First-principles data

We ran r2SCAN on intermetallic Ti₃MoGa [Cmcm] and found that its volume is 15.9 Å³ per atom. We ran SevenNet-0+D3(BJ) (machine-learned potential) on Br3 F1 [Cmc2₁] and found that its volume is 27.9 Å³ per atom. We ran r2SCAN+rVV10 on Al5P3AsSb [R3m] and found that its volume is 22.5 Å³ per atom. When CeIr2 [Fd-3m] is calculated with PBE, the volume is 18.5 Å³ per atom. We ran r2SCAN on the nickel rhodium germanide NiRh₃Ge₄ [Pm] and found that its volume is 14.8 Å³ per atom. When the platinum aluminum niobium oxide PtAlNbO₆ [P1̄] is calculated with r2SCAN, the volume is 10.3 Å³ per atom. We ran r2SCAN on Ge1 S5 Sr2 Y1 [Cmc2₁] and found that its volume is 24.5 Å³ per atom. We ran CHGNet 0.3.0 (machine-learned potential) on AlBAs2 [R3m] (at 15 GPa) and found that its volume is 15.9 Å³ per atom. When the indium nitride In₂N [P3m1] is calculated with r2SCAN, the volume is 19.3 Å³ per atom. We ran HSE06 on beta-tungsten monoboride [Cmcm] and found that its volume is 10.3 Å³ per atom. In the lab, WB (I41/amd) shows a volume of 10.27 Å³/atom (diffraction). We ran r2SCAN+rVV10 on intermetallic CsBi [P2₁2₁2₁] and found that its volume is 49.3 Å³ per atom. We ran PET-OMat-S (machine-learned potential) on alpha-cristobalite silica (uniaxial [001] strain of +1%) and found that its volume is 15.5 Å³ per atom. In the lab, unstrained SiO2 (P41212) shows a volume of 14.40 Å³/atom (338 K, diffraction). We ran PBEsol on ordered Ba₀.₅Sr₀.₅Co₂P₄ [P4/mmm] and found that its volume is 16.5 Å³ per atom. When the scandium zirconium copper silicide Sc₂ZrCu₄Si₄ [Immm] is calculated with r2SCAN, the volume is 14.8 Å³ per atom. When the lithium zinc lead oxide Li₂ZnPbO₄ [I4̄2m] is calculated with PBEsol, the volume is 12.2 Å³ per atom. When the hafnium ruthenium iodide HfRuI₆ [P3̄1m] is calculated with PET-MAD-S 1.6+D3(BJ) (machine-learned potential), the volume is 34.8 Å³ per atom. We ran HSE06 on LiNbO3-type lithium tantalate and found that its volume is 10.5 Å³ per atom. Measurements on it find a volume of 10.56 Å³/atom (diffraction). We ran r2SCAN on the zirconium gallium nitride Zr₃GaN [Cmcm] and found that its volume is 17.2 Å³ per atom. When ordered Ta₀.₅Nb₀.₅W₃S₆Se₂ [Imm2] is calculated with r2SCAN+D3(BJ), the volume is 18.9 Å³ per atom. We ran HSE06 on intermetallic NbNi₅ [C2/m] and found that its volume is 11.5 Å³ per atom. We ran r2SCAN on BaPtGaSnGe [Aem2] (1 + 1 superlattice) and found that its volume is 23.5 Å³ per atom. When K1 O5 P1 Pu1 [C2/c] is calculated with r2SCAN+U, the volume is 15.3 Å³ per atom. We ran MACE-MPA-0 (machine-learned potential) on intermetallic TaVCr₄Ga₂ [I4/mmm] and found that its volume is 13.8 Å³ per atom. We ran r2SCAN+rVV10 on the calcium lanthanum telluride CaLaTe₂ [P4/mmm] and found that its volume is 32.9 Å³ per atom. We ran r2SCAN+rVV10 on the barium tin phosphide Ba₃Sn₂P₄ [P2₁/c] and found that its volume is 30.8 Å³ per atom. As measured, it has a volume of 30.63 Å³/atom (diffraction). When the barium tantalum copper arsenide BaTaCu₂As₃ [Pnma] is calculated with r2SCAN, the volume is 20.3 Å³ per atom. When HfNb2Si2 [P4/mbm] is calculated with r2SCAN, the volume is 16.4 Å³ per atom. When FeGa₃ (iron trigallide) [P4₂/mnm] is calculated with optB88-vdW, the volume is 16.1 Å³ per atom. As measured, it has a volume of 16.12 Å³/atom (diffraction). We ran PBE on zircon-type scandium phosphate and found that its volume is 10.8 Å³ per atom. When it is measured, the volume is 10.43 Å³/atom (diffraction). When intermetallic Pt₃Pd₅ [R3̄m] is calculated with optB88-vdW, the volume is 15.4 Å³ per atom. When intermetallic AgIrCu [P4/nmm] is calculated with PET-OMat-S (machine-learned potential), the volume is 14.6 Å³ per atom. When intermetallic Cr₂Ni₃Rh₄ [C2/m] is calculated with r2SCAN, the volume is 12.7 Å³ per atom.